Calculated properties

At the r²SCAN level, La2Ir3Al9 (Cmcm) shows a maximum ρλ over the transport axes of 45.5 ×10⁻¹⁶ Ω m².
At the r2SCAN and r2SCAN+rVV10 level, sodium yttrium bromide (P21/c, #14) shows an ε∞ of 3.08, a lattice contribution to the permittivity ε_latt of 8.22, a refractive index (RI) of 1.76, a birefringence of 0.012, an electronic zero-frequency reflectivity R(0) of 0.075 and a clamped-ion polarisability of 28.0 Å³ per formula unit.
At the r2SCAN+rVV10 level, the trigonal silica(10-11)/sodium bromide (110) interface, fit 2 shows a shortest nearest-neighbor distance across the interface of 2.14 angstrom.
According to r2SCAN shifted to the HSE06 gap, BiO8TaTi2 (C2/m, #12) has a static refractive index n(0) of 2.29, an ε∞ of 5.26, a 589 nm refractive index of 2.39, a long-wavelength birefringence of 0.188, an optical birefringence at 589 nm of 0.212 and an Abbe's number of 19.
At the r2SCAN+SOC level, BO3Rh (R-3c, #167) (remark: The undoped crystal's own electrons and holes change the coefficient by 10 μV/K or more up to 10¹⁸ per cm³ at 900 K, and the second set's often at heavier doping and lower temperature too. Those values hang on the gap, and on giving electrons and holes the same relaxation time. r2SCAN usually makes a gap too narrow. HSE06 gives these bands a gap of 3.13 eV) shows a σ/τ at zero doping and T = 900 K of 0.0020 ×10¹⁸ per Ω m s.
At the r²SCAN level, F5Pu2 (C2/c, #15) shows a calculated minimum vertical gap between the valence and conduction bands of 0.59 eV and a calculated band gap with SOC of 0.56 eV.
At the DD-RSH-CAM level, tin at the bismuth position in Bi6MgO16S2 (C2, #5) (4c site (0.15, 0.51, 0.65)) shows a charge-state transition level (1+/0) referenced to the VBM of 2.08 eV, a charge-state transition level (1+/0) under the CBM of 3.28 eV, a charge-state transition level (0/1-) referenced to the VBM of 2.78 eV and a charge-state transition level (0/1-) under the CBM of 2.58 eV.
According to r²SCAN, a (10-1) slab of BLaN2 (P21, #4) has a specific surface energy of 1.1 J/m2.
At the HSE level, O3PbRb2 (Pnma, #62) shows a calculated minimum vertical gap between the valence and conduction bands of 2.74 eV, a calculated band gap with SOC of 2.74 eV and a calculated minimum vertical band gap in the presence of SOC of 2.74 eV.
At the r²SCAN level, Ba3N4V2 (Imma, #74) shows a nearest-neighbour V–N distance of 1.83 angstrom and a nearest-neighbour Ba–N distance of 2.77 angstrom.
According to r2SCAN with HSE06 band edges, crystalline Al3Re on amorphous Al2O3 with 2 O/nm² between them (remark: a learned potential made the glass; doubtful) has a Schottky barrier height for holes of 4.739 eV.
At the HISS level, C11b AlCr2 (I4/mmm, #139) (-1.6% isotropic strain within the (110) plane) shows a lowest q = 0 optical phonon frequency ν_opt (minus sign if imaginary) of 265.5 1/cm.
According to r²SCAN, Al2GaN3 (P3m1, #156) (under an applied pressure of 1.5 GPa) has a calculated energy gap of 3.6 eV. In the lab, Al2GaN3 (alloy, P63mc) shows a band gap of 4.87 eV (film, optical transmittance and reflectance).
According to AM05, wolframite-type ScTaO4 (P2/c) has an average high-frequency dielectric constant of 5.112 and a long-wavelength index of refraction (isotropic average) of 2.261.
At the r²SCAN level, Au substituting for W in hP12-WB2 (P63/mmc) (25% Au) shows an average bond length at the dopant site (10 nearest neighbors) of 2.616 angstrom and a relative variation of the volume per atom of 4.695 %.
At the r²SCAN level, Ga10NiPr3 (Pmmm, #47) shows a C44 of 58.1 GPa, a C55 of 63.4 GPa and a C66 of 53.5 GPa.